With DFT-PBEsol, we obtain for In3Al2N2As3 (R3m) a formation energy of -0.13 eV per atom.

With DFT (r2SCAN), we obtain for LiCoTiSe3 (P21/m) a nearest neighbours (Co–Se) of 2.36 Å, a nearest neighbours (Ti–Se) of 2.50 Å and a nearest neighbours (Li–Se) of 2.59 Å.

Calculations on Sm2Ti2O5S2 (I4/mmm) with r²SCANh (remark: 4f levels left out) yield a calculated least direct gap of 1.85 eV. When it is measured, the band gap is 2.0 eV (approximate value).

With DFT (r2SCAN), we obtain for the SrRhF6 (01-1) surface (P-1) (F termination above F and F) a surface energy of 0.25 J/m².

Calculations on Ni3Sb (Pm-3m) with hybrid DFT (HSE06) yield a volume of 12.5 Å³ per atom. As measured, Ni3Sb (Pmmn) has a volume of 13.02 Å³/atom (diffraction).

With DFT (r2SCAN), we obtain for YCuOTe (P4/nmm) a static dielectric constant of 18.4.

With MS-PBEl, we obtain for Zr2Au (C2/m) a density of states within about 0.4 eV of the Fermi level of 0.645 states/eV per atom.

With DFT (r2SCAN), we obtain for CaIr4B4 (P42/nmc) a states at Fermi level with spin-orbit coupling of 0.36 per eV per atom and a cohesive energy with spin-orbit coupling of 6.26 eV/atom.

With DFT (r2SCAN), we obtain for URu3B2 (P6/mmm) a formation energy of -0.53 eV per atom.

With DFT (r2SCAN), we obtain for ThZn3Ga (I4mm) a nearest neighbours (Zn–Ga) of 2.45 Å, a nearest neighbours (Zn–Zn) of 2.50 Å and a nearest neighbours (Th–Ga) of 3.21 Å.

With DFT (r2SCAN), we obtain for a neutral scandium vacancy in ScNb2O6 (P21/c) (Sc-rich) a formation energy of 4.70 eV.

Calculations on AgPtIrO6 (P-31c) with DFT (r2SCAN) yield a mean phonon frequency (Ag) of 120 cm-1, a mean phonon frequency (Pt) of 188 cm-1, a mean phonon frequency (Ir) of 192 cm-1 and a mean phonon frequency (O) of 455 cm-1.

With DFT (r2SCAN), we obtain for MnCuSb2 (P-3m1) a width of hyperbolic range of 0.00 eV and a mean interband ε2 from 800 to 2500 nm of 45.

Calculations on Ti4PTe5 (C2/m) with DFT (r2SCAN) yield a field gradient Vzz (P) of -1.67 ×10²¹ V/m² and a field gradient's asymmetry (P) of 0.23.

With r²SCAN, against HSE06's band edges, we obtain for an interstitial chlorine atom in bismuth oxysulphide (Pnnm) a defect's deepest level, from the nearer band edge of 0.29 eV.

Calculations on Li7TaO6 (R3) (+1.2% biaxial strain in the (0001) plane) with HSE06+BSE yield a binding energy of the lowest direct exciton of 1.899 eV, an energy of the lowest bright exciton of 4.248 eV and a refractive index at 589 nm with excitons of 2.001.